{"compound": "Sc8Se3S4", "space_group": "C2/m", "method": "r²SCAN", "shear modulus [GPa]": 46.7, "tensile modulus [GPa]": 119, "negative ratio of transverse to axial strain": 0.27, "crystal density [g/cm3]": 4.07, "K [GPa]": 87.6, "elastic anisotropy index Aᵁ": 1.2}
{"compound": "Na3SnSiO4(BO3)", "space_group": "P21/m", "method": "r²SCAN", "E above hull [meV atom⁻¹]": 0.0, "atomization energy per atom [eV/atom]": 5.23, "crystal density [g/cm3]": 3.55, "spin-orbit-corrected formation energy per atom [eV/atom]": -2.363}
{"compound": "CrB4", "space_group": "Immm", "system": "-1.6% uniaxial strain along [100]", "experiment": "unstrained CrB4 (Immm): volume 7.45 Å³/atom (diffraction)", "method": "MACE-MPA-0 (machine-learned potential)", "atomic volume [Å^3/atom]": 7.5}
{"compound": "BaCu4O4", "space_group": "P4/nbm", "method": "r2SCAN+U", "enthalpy of formation [eV/atom]": -1.13}
{"compound": "Rb6MgS4", "space_group": "P63mc", "method": "r2SCAN+rVV10", "lattice vibrational free energy at 50 K [meV atom⁻¹]": 23, "lattice vibrational free energy at 100 K [meV atom⁻¹]": 16, "lattice vibrational free energy at 200 K [meV atom⁻¹]": -11, "lattice vibrational free energy at 298 K [meV atom⁻¹]": -49, "lattice vibrational free energy at 600 K [meV atom⁻¹]": -210, "lattice vibrational free energy at 1000 K [meV atom⁻¹]": -484}
{"compound": "NdZnPO", "space_group": "R-3m", "system": "temp. 300 K", "method": "r²SCAN", "κ_L,a [W/m·K]": 11, "phonon thermal conductivity along b [W/m·K]": 11, "LTC along the c-axis [W/m·K]": 6.2}
{"compound": "K2Au2P2Se6", "space_group": "C2/m", "system": "electrons in the conduction band", "method": "r2SCAN + SOC", "thermopower S with 1e+18 carriers/cm³ at 600 K [uV/K]": -539, "thermopower S with 1e+19 carriers/cm³ at 600 K [uV/K]": -343, "thermopower S with 1e+20 carriers/cm³ at 600 K [uV/K]": -168, "thermopower S with 1e+21 carriers/cm³ at 600 K [uV/K]": -53}
{"compound": "CdBe4Te5", "space_group": "I-4", "system": "temperature: 300", "method": "r2SCAN+rVV10", "κ_L along c at 300 K (r2SCAN-BTE) [W/m·K]": 11.26}
{"compound": "Ti6Co2N", "space_group": "P2_1/c", "method": "r²SCAN", "unscreened intraband plasma energy [eV]": 1.53, "minimum unscreened plasma energy over polarizations [eV]": 1.38, "energy of the lowest-lying plasmon [eV]": 15.48, "solar-weighted absorptance of an optically thick sample [%]": 44, "visible light transmittance of a 10 nm film [%]": 18, "hyperbolic spectral bandwidth Δ(ħω) [eV]": 0.00}
{"compound": "PbCd2SSe2", "space_group": "P-3m1", "system": "at the lattice parameters of PbSn2SSe2", "method": "GGA-PBEsol", "calculated smallest valence-to-conduction band gap at the same k-point [eV]": 0.723}
{"compound": "Ag6SF5", "space_group": "C2/m", "method": "r²SCAN", "atomic volume [Å^3/atom]": 15.0}
{"compound": "AgCrF5", "space_group": "C2/m", "method": "r2SCAN+U", "net magnetization [Bohr magnetons per atom]": 0.00}
{"compound": "NpOS", "space_group": "P4/nmm", "method": "r²SCAN", "mean atoms-in-molecules (AIM) basin volume for Np [Å^3]": 16.5, "mean atoms-in-molecules (AIM) basin volume for O [Å^3]": 10.4, "mean atoms-in-molecules (AIM) basin volume for S [Å^3]": 22.2}
{"compound": "Li3NiCo2O6", "space_group": "C2/m", "method": "r2SCAN+U", "E above hull [meV atom⁻¹]": 12, "crystal density [g/cm3]": 5.00}
{"compound": "Cd3Zn2TeSe4", "space_group": "Imm2", "method": "HSE06 + SOC", "S_a (undoped, 900 K) [uV/K]": -67, "Seebeck tensor component S_bb at 900 K without doping [uV/K]": -748, "S_c (undoped, 900 K) [uV/K]": -628}
{"compound": "Ta6PtSb", "space_group": "Pm-3", "system": "antimony-121 Mössbauer spectra", "method": "r²SCAN", "Sb isomer shift relative to InSb [mm/s]": 3.54, "Mössbauer quadrupole coupling of antimony [mm/s]": 0.00}
{"compound": "InCrBr6", "space_group": "C2", "method": "r2SCAN+U+rVV10", "electron effective mass at 10° from c* [m_e]": 6.8, "electron effective mass m_e* along the b direction [m_e]": 7.9, "electron effective mass along a direction 10° from [100] [m_e]": 42}
{"compound": "Ca8GaSn2", "space_group": "C2/m", "method": "r²SCAN", "enthalpy of formation [eV/atom]": -0.48}
{"compound": "Sc3Ir2Ga", "space_group": "P4/mmm", "method": "r²SCAN", "remark": "metallic, and in good metals electrons carry most of the heat", "ratio of bulk to shear moduli (K/G)": 3.13, "longitudinal sound velocity [km s⁻¹]": 4.49, "v_t [km s⁻¹]": 2.13, "average acoustic velocity [km s⁻¹]": 2.39, "θ_Debye [K]": 276, "glass limit of κ_lat [W/m·K]": 0.73}
{"compound": "Au3Ge2Sb2", "space_group": "P-1", "method": "r²SCAN", "nearest-neighbour Au–Ge distance [Å]": 2.66, "nearest-neighbour Au–Sb distance [Å]": 2.75}
{"compound": "TbAgSn", "space_group": "P63mc", "method": "r²SCAN", "electrical resistivity along the a axis at 300 K [μΩ cm]": 25, "ρ_c(300 K) [μΩ cm]": 72}
{"compound": "Pt3Bi4Te2", "space_group": "P31m", "method": "r2SCAN+rVV10", "hyperbolic spectral bandwidth Δ(ħω) [eV]": 0.00, "avg. Im ε_inter for λ from 800 to 2500 nm": 45}
{"compound": "Hg3CdTe4", "space_group": "Pmn2_1", "method": "r2SCAN+rVV10", "one-dimensional rms displacement of Hg atoms at 0 K [Å]": 0.051, "one-dimensional rms displacement of Cd atoms at 0 K [Å]": 0.051, "one-dimensional rms displacement of Te atoms at 0 K [Å]": 0.044}
{"compound": "manganese disilicide", "space_group": "P4/mmm", "system": "(100) surface, a half layer of Si termination above Mn", "method": "r²SCAN", "Mn magnetic moment (topmost sites, within atomic spheres) [μB]": 1.54}